DFT results

According to DFT-r2SCAN, the chromium iron antimonide CrFe3Sb4 (P-3m1) has a volume per atom of 19.2 Å³ per atom. At the DFT-PBEsol level, K4IBrCl2F4 (Amm2) shows a volume per atom of 23.6 Å³ per atom. At the DFT (LDA) level, intermetallic CuIrAl10 (Pmmm) (1 + 1 superlattice) shows a volume per atom of 15.0 Å³ per atom. According to DFT-PBEsol, LaHfP2 (R-3m) has a volume per atom of 21.3 Å³ per atom. According to r²SCAN+SOC, YNiAuZn (R3m) (+0.75% biaxial strain in the (0001) plane) has a volume per atom of 18.4 Å³ per atom. At the DFT-r2SCAN level, CuAlAsO (P4/nmm) shows a volume per atom of 13.5 Å³ per atom. At the DFT-PBEsol level, intermetallic HfMo5 (P4/mmm) shows a volume per atom of 16.1 Å³ per atom. Experimentally, ZnIn2Se4 (I-4) has a volume of 26.60 Å³/atom (diffraction). According to r²SCAN+rVV10, defect stannite zinc indium selenide (I-42m) has a volume per atom of 26.9 Å³ per atom. At the HISS level, Ti3Ir2ZnGa2Al (Amm2) shows a volume per atom of 14.8 Å³ per atom. At the PET-OMat-S+D3(BJ) (machine-learned potential) level, ordered Sr0.5Ca0.5O (R-3m) (-1% biaxial strain in the (0001) plane) shows a volume per atom of 15.2 Å³ per atom. According to PET-OMat-S (machine-learned potential), the strontium ruthenium iron oxide SrRuFeO6 (P312) has a volume per atom of 14.0 Å³ per atom. According to DFT-r2SCAN, intermetallic Mg3Y (Pm-3m) has a volume per atom of 25.4 Å³ per atom. According to DFT-PBEsol, the samarium yttrium germanide SmYGe2 (Pmn21) has a volume per atom of 22.6 Å³ per atom. According to r²SCAN+rVV10, K2(NO3)(N3) (Pmn21) has a volume per atom of 14.5 Å³ per atom. At the DFT-r2SCAN level, the cesium calcium neptunium oxide Cs4CaNp3O12 (Im-3m) shows a volume per atom of 16.9 Å³ per atom. According to DFT-r2SCAN, NiCr11S16 (C2/m) has a volume per atom of 16.6 Å³ per atom.